Measured properties

composition & method & volume of the conventional unit cell \\
\hline
SrV2P2O10 (Fdd2, 120 atoms per cell, 293 K, diffraction) & experiment & 1380 Å³, or 11.50 Å³ per atom \\
ZrCuGeAs (P4/nmm, 8 atoms per cell, single crystal, single-crystal X-ray diffraction) & experiment & 132 Å³, or 16.50 Å³ per atom \\
Ni2MnSn (L2_1 (Heusler), Fm-3m, Z = 4) & experiment & 221.2 Å³, or 13.83 Å³ per atom \\
Cr5B3 (I4/mcm, Z = 4, diffraction) & experiment & 317.2 Å³, or 9.91 Å³ per atom \\
FeHO2 (Pnma, 16 atoms per cell, 295 K) & experiment & 138.6 Å³, or 8.66 Å³ per atom \\
Ni20Hf3B6 (Cr23C6 type (tau), Fm-3m, 116 atoms per cell) & experiment & 1208 Å³, or 10.41 Å³ per atom \\
K2AgI3 (Pnma, Z = 4, diffraction) & experiment & 923.4 Å³, or 38.47 Å³ per atom \\
TiFe2Al (Fm-3m, Z = 4, polycrystal, Guinier X-ray powder diffraction) & experiment & 203.4 Å³, or 12.71 Å³ per atom \\
TbCrO4 (I41/amd, Z = 4, diffraction) & experiment & 322.5 Å³, or 13.44 Å³ per atom \\
La23Ni7Mg4 (P63mc, Z = 2, X-ray diffraction) & experiment & 2031 Å³, or 29.87 Å³ per atom \\
KMgF3 (perovskite, Pm-3m, Z = 1) & experiment & 64 Å³, or 12.80 Å³ per atom \\
ZnSb2Cl2O3 (Pnma, Z = 4, 298 K, diffraction) & experiment & 617.2 Å³, or 19.29 Å³ per atom \\